Calculated properties

| crystal | symmetry | case | method | remark | result | experiment |
|---|---|---|---|---|---|---|
| CrMn | #221 | - | r2SCAN | - | plasma frequency 5.22 eV; rms Fermi velocity 4.72 ×10⁵ m/s; resistivity times mean free path 9.40 ×10⁻¹⁶ Ω m²; spin polarisation of current 61 % | - |
| MnAu6Zn | #12 | - | r2SCAN | - | largest atomic moment 4.31 μB; magnetisation 0.00 T; size of the spin polarisation at Fermi level 0.00 %; lead of parallel spins over the best other order -12 meV per magnetic atom | - |
| BiSiTe3 | #162 | vacant Si site, in the growth that favours it most | r2SCAN+rVV10 with HSE06 band edges | further charges may be stable | formation energy with Fermi level at valence band top (charge +2) 1.07 eV; formation energy with Fermi level at valence band top (charge +1) 1.27 eV; formation energy with Fermi level at valence band top (charge 0) 1.41 eV; formation energy with Fermi level at valence band top (charge -2) 1.84 eV; formation energy with Fermi level at valence band top (charge -3) 2.86 eV; formation energy with Fermi level at valence band top (charge -4) 4.02 eV | - |
| C16H14S4 | #14 | - | r2SCAN+rVV10 | - | energy above hull 160 meV/atom; cohesive energy 4.92 eV/atom; density 1.51 g/cm³ | - |
| LaAu2ZnAl2 | #164 | - | r2SCAN | - | unscreened plasma energy of free electrons 5.17 eV; least unscreened plasma energy over polarisations 3.78 eV; lowest plasmon 12.90 eV; plasmonic quality −ε1/ε2 at 633 nm 0.23; sunlight absorbed by an opaque piece 39 %; daylight through a 10 nm film 25 % | - |
| La3Ge | #62 | - | r2SCAN | - | formation energy -0.56 eV/atom | - |
| Zr3Ni2IrAl3 | #189 | - | r2SCAN | - | states at Fermi level with spin-orbit coupling 0.66 per eV per atom; cohesive energy with spin-orbit coupling 5.53 eV/atom | - |
| a-Sr0.7Ga0.3O1.15–GaN interface | - | - | r2SCAN with hybrid band edges | a learned potential made the glass | hole barrier 0.296 eV | - |
| Hf | #225 | - | r2SCAN | - | states at the Fermi level per eV per atom of its element (Hf 5d) 1.11 | - |
| TlBaSBr | R3m | - | r2SCAN+rVV10 | - | energy above hull 63 meV/atom; cohesive energy 3.95 eV/atom; density 5.38 g/cm³; formation energy with spin-orbit coupling -1.627 eV/atom | - |
| CsCl-type TmAu | - | - | r2SCAN+D4 | - | lattice constant a 3.510 Å | a = 3.52 Å (diffraction) |
| VMnFeGa | #93 | - | SevenNet-0 (machine-learned potential) | - | shear modulus (Hill average) 44.42 GPa; Young's modulus (Hill average) 123.1 GPa; highest zone-centre vibration of the computed cell 263.6 cm⁻¹; energy relative to the F-43m order -19.90 meV/atom; Poisson's ratio (Hill average) 0.385; longitudinal speed of sound in a polycrystal 5.433 km/s | - |
| AgCuHgSnS4 | #82 | - | r2SCAN | - | sunlight absorbed by an opaque piece 73 %; daylight through a 10 nm film 62 %; width of hyperbolic range 0.00 eV; mean interband ε2 from 800 to 2500 nm 3.3 | - |
| RuB | P63/mmc | - | r2SCAN | - | states at the Fermi level per eV per atom of its element (Ru 4d) 0.40; states at the Fermi level per eV per atom of its element (B 2p) 0.044 | - |
| As4S3 | #198 | - | r2SCAN+rVV10 | - | shear modulus 6 GPa; Young's modulus 16 GPa | - |
| non-crystalline Ti0.57Nb0.43O2.215 | - | - | r2SCAN+rVV10 | a learned potential made the glass; this method failed its lab check; its conductivities tend to be low | Allen-Feldman thermal conductivity (100 K) 0.465 W/(m K); Allen-Feldman thermal conductivity (150 K) 0.656 W/(m K); Allen-Feldman thermal conductivity (200 K) 0.792 W/(m K); Allen-Feldman thermal conductivity (250 K) 0.890 W/(m K); Allen-Feldman thermal conductivity (400 K) 1.05 W/(m K); Allen-Feldman thermal conductivity (500 K) 1.10 W/(m K) | - |
| TiPd5Au2 | #139 | - | r2SCAN | - | nearest neighbours (Pd–Pd) 2.71 Å; nearest neighbours (Ti–Pd) 2.71 Å; nearest neighbours (Au–Au) 2.83 Å | - |
| GeSeS | #14 | - | r2SCAN and r2SCAN+rVV10 | - | highest polar longitudinal frequency 405 cm-1 | - |
| YMo6Te8 | R-3 | neutral Y vacancy, Y-rich | r2SCAN+rVV10 | - | formation energy 2.92 eV | - |
| Ca3Mg4 | P63/m | - | PET-OMat-S (machine-learned potential) | - | shear modulus (Hill average) 6.72 GPa; Young's modulus (Hill average) 18.43 GPa; elastic constant C11 29.06 GPa; elastic constant C12 22.43 GPa; elastic constant C13 16.27 GPa; elastic constant C33 46.43 GPa | - |
| MgAl2Te4 | #121 | at 300 K | r2SCAN+rVV10 | - | lattice thermal conductivity within one 100 nm grain (a) 5.7 W/(m K); lattice thermal conductivity within one 100 nm grain (b) 5.7 W/(m K); lattice thermal conductivity within one 100 nm grain (c) 2.0 W/(m K) | - |
| Sc2Se3 | - | 2D sheet, two layers, turned 180°, Se over a deeper Se | LDA | - | electron affinity 5.10 eV | - |
| InAl2P3 | #9 | In-on-Al antisite, site 4a at 0.0 0.25 0.5, in the growth that favours it most | r2SCAN with HSE06 band edges | - | formation energy with Fermi level in mid gap 0.07 eV | - |
| Zr10Ta7C16O2 | #164 | - | r2SCAN | - | volume 12.2 Å³/atom | - |
| Y3NiTe | C2/m | - | r2SCAN+rVV10 | - | energy above hull 35 meV/atom; cohesive energy 4.86 eV/atom; density 5.86 g/cm³; formation energy with spin-orbit coupling -0.773 eV/atom | - |
| LiGdO2 | Pnma | - | r2SCAN | - | mean phonon frequency (Li) 410 cm-1; mean phonon frequency (Gd) 137 cm-1; mean phonon frequency (O) 375 cm-1 | - |
| Ba2AuCu(11-20) | #160 | 9.1 Å film | PBEsol | - | work function 2.64 eV | - |
| C6H12Cl4N2O2Sn | #2 | - | r2SCAN+rVV10 | - | volume 11.9 Å³/atom | volume 12.34 Å³/atom (120 K, diffraction) |
| NiPdZn2As2 | #115 | - | HSEsol | - | volume 15.6 Å³/atom | - |
| Rb2CeCoO4 | I-4 | - | r2SCAN+U | - | net magnetic moment 0.00 μB/atom | - |
| YbUTe4 | #44 | - | r2SCAN+rVV10 | - | volume 30.4 Å³/atom | - |
| Mn7W2N9 | #4 | - | r2SCAN | - | volume 12.5 Å³/atom | - |